DFT results

MgAgSb in F-43m by PBEsol → αV/3 (300 K) 16.17 ppm/°C, Gruneisen gamma at 300 K 1.844, CP(T = 300 K) 74.31 J/(mol K), entropy S at T = 298.15 K 118.14 J/(mol K); vs experiment: linear thermal expansion coefficient 21 10⁻⁶/K (300 to 693 K, high-temperature powder X-ray diffraction)